Simulation summary

Task: estimate the r2SCAN result for the Cu11Sb3 intermetallic.
Answer: reaction volume change ΔV/V_0 (elements → compound) -11.33 %, enthalpy of formation 114.8 kJ/mol, energy above the convex hull of competing phases 114.8 kJ/mol, modulus of elasticity 102.700 GPa, bulk modulus B 119.0 GPa and shear modulus 37.8 GPa

Q: What does PBEsol give for Y3InAg2 in P-3m1?
A: The average linear thermal expansion coefficient at 300 K is 13.92 ppm/°C, the Grüneisen parameter at 300 K is 1.703, the constant-pressure heat capacity at 300 K is 152.88 J/(mol K) and the third-law entropy at 298.15 K is 277.44 J/(mol K).

Q: What does r²SCAN+U give for cubic Cu3Cr4O12 in Im-3?
A: The energy above the convex hull is 94 meV atom⁻¹, the density of states at the Fermi level is 0.22 per eV per atom, the bare Sommerfeld coefficient is 9.7 mJ/(mol K²) and the D_calc is 5.37 g/cm3.

Task: estimate the PBEsol+DMFT result for tetragonal Ti3MnFe2 in P4/mmm.
Answer: Sommerfeld parameter γ 22.110 mJ/(mol K²)

Q: What does PBEsol+DMFT give for tetragonal Ni5PtCo2 in I4/mmm?
A: The Sommerfeld parameter γ is 200.40 mJ/(mol K²).

Q: What does r2SCAN give for a-MoWB (atomic ratio Mo:W:B = 41:19:40) (remark: a learned potential made the glass)?
A: The density of states at the Fermi level is 0.46 per eV per atom and the bare band specific-heat coefficient γ_b is 1.3 ×10⁻⁴ k_B/K per atom.

Q: What does r²SCAN+rVV10 give for monoclinic CaCeI4 in P2/m?
A: The energy above the convex hull is 57 meV atom⁻¹, the atomization energy per atom is 3.71 eV per atom, the density of states at the Fermi level is 0.48 per eV per atom, the bare Sommerfeld coefficient is 6.78 mJ/(mol K²), the D_calc is 4.60 g/cm3 and the formation enthalpy with spin-orbit coupling is -1.622 eV per atom.

Q: What does r2SCAN give for MgAl2Si2 in P-3m1?
A: The constant-volume heat capacity at 50 K is 19.0 J/(mol K), the constant-volume heat capacity at 100 K is 55.5 J/(mol K), the constant-volume heat capacity at 200 K is 95.0 J/(mol K), the constant-volume heat capacity at 298 K is 109.5 J/(mol K), the constant-volume heat capacity at 600 K is 120.5 J/(mol K) and the constant-volume heat capacity at 1000 K is 123.0 J/(mol K).

Q: What does r2SCAN give for LiSrAlF6 in P-31c?
A: The vibrational entropy at 50 K is 17.1 J/(mol K), the vibrational entropy at 100 K is 54.9 J/(mol K), the vibrational entropy at 200 K is 133.2 J/(mol K), the vibrational entropy at 298 K is 199.8 J/(mol K), the vibrational entropy at 600 K is 339.3 J/(mol K) and the vibrational entropy at 1000 K is 449.1 J/(mol K).

Task: estimate the PBEsol+DMFT result for cubic TiPdNiSi in F-43m.
Answer: Sommerfeld parameter γ 6.228 mJ/(mol K²)

Q: What does r²SCAN, harmonic give for HfTaWB2 in P4/mbm?
A: The upper bound of the lowest-frequency phonon gap divided by its lower bound (r²SCAN calculation, 1 without a gap) is 2.22, the zero-point energy (r2SCAN) is 58.6 meV atom⁻¹ and the r²SCAN-calculated S_vib at 298 K is 110.5 J/(mol K).

Q: What does PBEsol+DMFT give for 2H-NbSe2 in P63/mmc (+4.5% biaxial strain in the (0001) plane, other dimensions held)?
A: The Sommerfeld parameter γ is 11.367 mJ/(mol K²).
Experimentally, NbSe2 (P63/mmc) has a Sommerfeld coefficient of 19.08 mJ/(mol K²) (from 0.6 to 10 K, by relaxation calorimetry, on a single crystal).

Task: estimate the r2SCAN result for CsLi2BS3 in Pnma.
Answer: vibrational entropy at 50 K 35.0 J/(mol K), vibrational entropy at 100 K 78.4 J/(mol K), vibrational entropy at 200 K 148.4 J/(mol K), vibrational entropy at 298 K 201.6 J/(mol K), vibrational entropy at 600 K 310.1 J/(mol K) and vibrational entropy at 1000 K 396.2 J/(mol K)

Task: estimate the r2SCAN result for cubic Nb6GaSb in Pm-3.
Answer: energy above the convex hull 43 meV atom⁻¹, atomization energy per atom 5.78 eV per atom, density of states at the Fermi level 1.20 per eV per atom, bare Sommerfeld coefficient 22.64 mJ/(mol K²), D_calc 8.70 g/cm3 and formation enthalpy with spin-orbit coupling -0.279 eV per atom

Q: What does PBEsol+DMFT give for tetragonal Y2CoNi4Si3 in P-4m2 (lattice parameters set to Y2CoNi4Ge3 values)?
A: The Sommerfeld parameter γ is 52.53 mJ/(mol K²).

Task: estimate the PBEsol+DMFT result for T′-La4Ni3O8.
Answer: Sommerfeld parameter γ 27.22 mJ/(mol K²)

Task: estimate the r²SCAN+rVV10 result for monoclinic La6SbP2Se3 in C2/m.
Answer: energy above the convex hull 23 meV atom⁻¹, atomization energy per atom 5.65 eV per atom, density of states at the Fermi level 0.39 per eV per atom, bare Sommerfeld coefficient 10.9 mJ/(mol K²), D_calc 5.97 g/cm3 and formation enthalpy with spin-orbit coupling -2.036 eV per atom

Task: estimate the r2SCAN result for MnCuAu4 in C2/m.
Answer: energy above the convex hull 25 meV atom⁻¹, atomization energy per atom 3.62 eV per atom, density of states at the Fermi level 0.35 per eV per atom, bare Sommerfeld coefficient 4.86 mJ/(mol K²), D_calc 15.47 g/cm3 and formation enthalpy with spin-orbit coupling -0.160 eV per atom

Q: What does r2SCAN give for tetragonal Sr2MgGa3Al4 in P-4m2?
A: The energy above the convex hull is 42 meV atom⁻¹, the atomization energy per atom is 3.17 eV per atom, the density of states at the Fermi level is 0.21 per eV per atom, the bare Sommerfeld coefficient is 5.0 mJ/(mol K²) and the D_calc is 3.92 g/cm3.

Q: What does PET-MAD, harmonic, at constant volume, on a structure that the potential relaxed and DFT didn't give for monoclinic SnMo2O5 in P21/c?
A: The harmonic heat capacity at 298 K by a learned potential is 157.6 J/(mol K).

Task: estimate the r2SCAN result for tetragonal BaGa2Sn2 in I4/mmm.
Answer: energy above the convex hull 35 meV atom⁻¹, atomization energy per atom 3.28 eV per atom, density of states at the Fermi level 0.32 per eV per atom, bare Sommerfeld coefficient 3.80 mJ/(mol K²), D_calc 6.34 g/cm3 and formation enthalpy with spin-orbit coupling -0.429 eV per atom

Task: estimate the PBEsol result for scheelite-type RbTcO4 in I41/a.
Answer: lowest zone-center optical phonon frequency (negative if imaginary) 51.85 cm-1, average linear thermal expansion coefficient at 300 K 43.51 ppm/°C, Grüneisen parameter at 300 K 1.519, constant-pressure heat capacity at 300 K 122.64 J/(mol K) and third-law entropy at 298.15 K 178.08 J/(mol K)

Task: estimate the PET-OMAD-S (machine-learned potential) result for rock-salt SnP.
Answer: average linear thermal expansion coefficient at 300 K 16.18 ppm/°C, Grüneisen parameter at 300 K 2.013, constant-pressure heat capacity at 300 K 48.80 J/(mol K) and third-law entropy at 298.15 K 70.88 J/(mol K)

Task: estimate the r2SCAN result for monoclinic La8AuZn2 in C2/m.
Answer: energy above the convex hull 29 meV atom⁻¹, atomization energy per atom 3.71 eV per atom, density of states at the Fermi level 0.85 per eV per atom, bare Sommerfeld coefficient 22.1 mJ/(mol K²), D_calc 6.94 g/cm3 and formation enthalpy with spin-orbit coupling -0.279 eV per atom

Q: What does r²SCAN, quasi-harmonic to first order, at constant pressure, with the electrons' part, if any give for ε-TiO?
A: The r2SCAN isobaric heat capacity at 300 K is 37.4 J/(mol K).
In experiments on TiO (phase not stated), the heat capacity is 39.96 J/(mol K) (298 K).

Q: What does r²SCAN+U give for orthorhombic YFeO3?
A: The constant-volume heat capacity at 50 K is 11.5 J/(mol K), the constant-volume heat capacity at 100 K is 37.5 J/(mol K), the constant-volume heat capacity at 200 K is 78.5 J/(mol K), the constant-volume heat capacity at 298 K is 98.5 J/(mol K), the constant-volume heat capacity at 600 K is 117.0 J/(mol K) and the constant-volume heat capacity at 1000 K is 122.0 J/(mol K).

Q: What does r2SCAN give for tetragonal Na2PdCl4 in P4/ncc?
A: The constant-volume heat capacity at 50 K is 56.7 J/(mol K), the constant-volume heat capacity at 100 K is 112.0 J/(mol K), the constant-volume heat capacity at 200 K is 152.6 J/(mol K), the constant-volume heat capacity at 298 K is 163.8 J/(mol K), the constant-volume heat capacity at 600 K is 171.5 J/(mol K) and the constant-volume heat capacity at 1000 K is 173.6 J/(mol K).

Q: What does r2SCAN give for tetragonal BaLa2Ta2N6 in I4/mmm?
A: The vibrational entropy at 50 K is 28 J/(mol K), the vibrational entropy at 100 K is 89 J/(mol K), the vibrational entropy at 200 K is 197 J/(mol K), the vibrational entropy at 298 K is 279 J/(mol K), the vibrational entropy at 600 K is 450 J/(mol K) and the vibrational entropy at 1000 K is 584 J/(mol K).

Q: What does r2SCAN give for hexagonal ScRh6Si4 in P-6m2?
A: The energy above the convex hull is 0.0 meV atom⁻¹, the atomization energy per atom is 6.03 eV per atom, the density of states at the Fermi level is 0.33 per eV per atom, the bare Sommerfeld coefficient is 8.6 mJ/(mol K²) and the D_calc is 8.31 g/cm3.

Q: What does PET-OMAD-S (machine-learned potential) give for CuAl in Pmmn?
A: The average linear thermal expansion coefficient at 300 K is 17.14 ppm/°C, the Grüneisen parameter at 300 K is 1.999, the constant-pressure heat capacity at 300 K is 47.08 J/(mol K) and the third-law entropy at 298.15 K is 58.10 J/(mol K).
Experimentally, CuAl (body-centred orthorhombic) has a linear thermal expansion coefficient of 11.9 10⁻⁶/K. Experimentally, CuAl (C2/m) has a heat capacity of 48.2 J/(mol K) (298 K).

Task: estimate the r2SCAN result for rhombohedral BaSr2CaIn4 in R-3m.
Answer: energy above the convex hull 55 meV atom⁻¹, atomization energy per atom 2.68 eV per atom, density of states at the Fermi level 0.50 per eV per atom, bare Sommerfeld coefficient 9.52 mJ/(mol K²) and D_calc 5.03 g/cm3

Q: What does r²SCAN+rVV10 give for monoclinic ZrNbTe4 in P2/m?
A: The energy above the convex hull is 45 meV atom⁻¹, the atomization energy per atom is 4.55 eV per atom, the density of states at the Fermi level is 0.54 per eV per atom, the bare Sommerfeld coefficient is 7.62 mJ/(mol K²), the D_calc is 6.70 g/cm3 and the formation enthalpy with spin-orbit coupling is -0.753 eV per atom.